Reported measurements

compound, source, conventional cell volume [Å³]
"Ba2Cr3As2O2 (I4/mmm, Z = 2, 298 K, synchrotron powder X-ray diffraction)", lab-measured, 338.1
"Na2UO4 (Pbam, Z = 2, 295 K)", lab-measured, 195.5
"Na5Co2S4Br (I4mm, Z = 2, single crystal, 293 K, single-crystal X-ray diffraction)", lab-measured, 523.3
"KNdS2 (NaFeO2 type, R-3m, hexagonal axes, 12 atoms per cell)", lab-measured, 327.2
"Ba2MnTeO6 (Fm-3m, 40 atoms per cell, 2.1 K, neutron powder diffraction)", lab-measured, 552.7
"Zn2Zr (C15 Cu2Mg type, Fd-3m, 24 atoms per cell)", lab-measured, 404.5
"CaSi2 (I41/amd, Z = 4)", lab-measured, 248
"Rh (fcc, Fm-3m, 4 atoms per cell)", lab-measured, 55.09
"Mn2CoAl (inverse Heusler, F-43m, Z = 4, arc-melted)", lab-measured, 199.1
"CeB4 (P4/mbm, Z = 4, diffraction)", lab-measured, 212.3
"KAlH4 (Pnma, Z = 4, diffraction)", lab-measured, 384.4
"GeS (Pnma, Z = 4, diffraction)", lab-measured, 162.7
"BaFe2P4O14 (C2/c, 84 atoms per cell, 298 K, diffraction)", lab-measured, 1045
"ZrP2O7 (K6_1, Pa-3, Z = 4)", lab-measured, 551.4
"In2S3 (tetragonal beta, ordered-vacancy defect spinel, I41/amd, Z = 16, 309 K, synchrotron powder XRD)", lab-measured, 1880
"Zr2Co (CuAl2 type, I4/mcm, 12 atoms per cell, single crystal, single-crystal X-ray diffraction)", lab-measured, 221.4